First-principles data

Formula  Space group  System  Theory  Remark  Result  experiment
CsTmSeO3Cl2  P21/c, #14  -  r2SCAN meta-GGA  -  shear modulus 13.7 GPa; Young's modulus 35.3 GPa; Poisson ratio 0.29; density 4.20 g/cm³; hydrostatic bulk modulus 21.0 GPa; universal anisotropy index 5.7  -
TiWSi2C4 (11-20)  P3m1, #156  thickness t = 6.3 Å  HSE12s  -  surface electron affinity 4.02 eV  -
P-31m CaSb2O6(11-20)/R-3m BaTiF6(11-20)  -  -  r2SCAN+rVV10  -  work of separation 0.982 J/m²; shortest distance across 1.85 Å; interface dipole 0.598 eV  -
amorphous Al60Si26Hf14 oxide  -  -  r2SCAN meta-GGA  a learned potential made the glass  static dielectric constant 9.072  -
Fe3NS2  Cmc21  double counting: fixed, bands: pbesol, kelvin: 600  PBEsol+DMFT at 600 K with a fixed double counting  -  magnetic ions' share of the states at the poorer edge of the gap by DMFT, taken as 0 if there is no gap or a wide band sets it 0.00 %; mean lasting moment of the Fe atoms by DMFT 2.77 μB  -
Sr2YNbO6  P21/c  Nb and Y on each other's sites, charge: 0  r2SCAN meta-GGA  -  energy to exchange two nearby atoms 1.52 eV  -
InLiGeO4  Pnma, #62  -  r2SCAN meta-GGA  -  mean on site force constant (Li) 41 N/m; mean on site force constant (In) 272 N/m; mean on site force constant (Ge) 589 N/m; mean on site force constant (O) 241 N/m  -
P3121 Se(10-10)/Fd-3m Si(110), fit 3  -  -  r2SCAN+rVV10  -  work of separation 1.78 J/m²; shortest distance across 2.29 Å; interface dipole -0.436 eV  -
BaSn2F11  Cmmm  -  r2SCAN meta-GGA  -  effective density of valence states at 300 K 4.1e+20 per cm³; distance to the next valence band of its spin 0.01 eV; distance to the valence top of the other spin 0.00 eV  -
Pb2B2O5  P1, #1  conduction electrons  r2SCAN+SOC  -  Seebeck coefficient at 900 K (doping 1e+18 per cm³) -683 μV/K; Seebeck coefficient at 900 K (doping 1e+19 per cm³) -485 μV/K; Seebeck coefficient at 900 K (doping 1e+20 per cm³) -288 μV/K; Seebeck coefficient at 900 K (doping 1e+21 per cm³) -100 μV/K  -
monoclinic As2Se3  P21/c, #14  interstitial Se (Se_i)  r2SCAN+rVV10 with HSE06 band edges  -  transition level above valence band (+2/0) 0.38 eV; transition level below conduction band (+2/0) 1.63 eV; transition level above valence band (0/-2) 1.75 eV; transition level below conduction band (0/-2) 0.25 eV  -
ScNi5  P6/mmm  (0001) surface, ending in 3 Ni over ScNi2  r2SCAN meta-GGA  -  work function 4.82 eV  -
CdBeGe2P4  I-4, #82  temp. 300 K  r2SCAN meta-GGA  -  cubic forces at classical thermal displacements percent of harmonic 16; four phonon percent of heat carrying phonons scattering 7; tunnelling percent of conductivity 0.00  -
MgCsAsCl6  P312, #149  -  HSE06 hybrid DFT  -  calculated band gap 4.53 eV  -
AgZn2GaSe4  I-42m  -2.4% uniaxial strain along [110]  HSE06 hybrid DFT  -  calculated band gap 1.77 eV  -
V2S3  C2/c  -  r2SCAN meta-GGA  -  net moment 0.80 μB per atom  -
stannite InZn2CuSe4  -  -  r2SCAN meta-GGA  -  field gradient Vzz (Se) 10.8 ×10²¹ V/m²; field gradient's asymmetry (Se) 0.79  -
calcium tantalum oxide CaTa2O6  Pnma, #62  -  r2SCAN shifted to the HSE06 gap  -  refractive index at long wavelengths 2.07; electronic permittivity 4.30; refractive index at 589 nm 2.12; birefringence at long wavelengths 0.080; birefringence at 589 nm 0.094; Abbe number 32  -
sulvanite-type TaCu3Se4  P-43m, #215  temp. 300 K  r2SCAN meta-GGA  -  frequency below which heat is carried in 100 nm grains (50%) 39 cm-1; frequency below which heat is carried in 100 nm grains (90%) 71 cm-1  -
YScSe3  Cmcm  -  r2SCAN meta-GGA  -  electron density of states mass 0.67 m_e; effective density of conduction states at 300 K 1.4e+19 per cm³; distance to the next conduction band 0.53 eV; hole mass 0.53 m_e; hole density of states mass 0.60 m_e; effective density of valence states at 300 K 1.2e+19 per cm³  -
Fr2MoCuI6  Fm-3m  at 1 GPa  PBEsol+SOC  not the ground state  net moment 0.30 μB per atom  -
ω-WB2  -  -  vdW-DF2  -  bulk modulus 288 GPa  bulk modulus = 349 GPa (powder, ultrasonic)
MgNiSiO4  Imma  -  r2SCAN+U  -  bulk modulus 187 GPa  -
V-Mn-Ru compound V3MnRu2  P4/mmm, #123  -  r2SCAN meta-GGA  -  volume 13.3 Å³ per atom  -
barium magnesium oxide BaMg2O3  C2/m, #12  -  r2SCAN meta-GGA  -  volume 15.7 Å³ per atom  -
VRhSn  F-43m  -  r2SCAN meta-GGA  signs depend on the cell's orientation  electrons' part of the Pockels coefficient (r41) -1.47 pm/V  -
Ti2Fe2Co2InGa  P-4m2  -  r2SCAN meta-GGA  metallic, and in good metals electrons carry most of the heat  bulk over shear modulus 1.66; longitudinal sound speed 5.65 km/s; transverse sound speed 3.27 km/s; mean sound speed 3.63 km/s; Debye temperature 454 K; minimum lattice thermal conductivity 1.2 W/(m K)  -
MgZrGa  I4/mmm  -  r2SCAN meta-GGA  -  field gradient Vzz (Mg) -0.80 ×10²¹ V/m²; field gradient's asymmetry (Mg) 0.90; quadrupole coupling size (Mg) 3.87 MHz; highest NQR line (Mg) 1.04 MHz; field gradient Vzz (Zr) 2.46 ×10²¹ V/m²; field gradient's asymmetry (Zr) 0.00  -
Mo-Cu-Al compound MoCu2Al  P63/mmc, #194  -  DFT (PBEsol)  -  transverse speed of sound in a polycrystal 2.638 km/s; elastic Debye temperature 371.2 K  -
strontium lanthanum rhenium oxide SrLa2Re4O12  Pmm2, #25  -  HSE06 hybrid DFT  -  largest atomic moment 1.27 μB; magnetisation 0.00 T  -
GaH2Cl3  Cmcm, #63  -  r2SCAN+rVV10  -  electron mass (along c) 0.54 m_e; electron mass (along a) 0.93 m_e; electron mass (along b) 5.2 m_e  -
In2Al4N3As3  P3m1  on the lattice of Ga2Al4N3As3  r2SCAN meta-GGA  -  lowest optical phonon at the zone centre (negative if imaginary) -28.08 cm⁻¹  -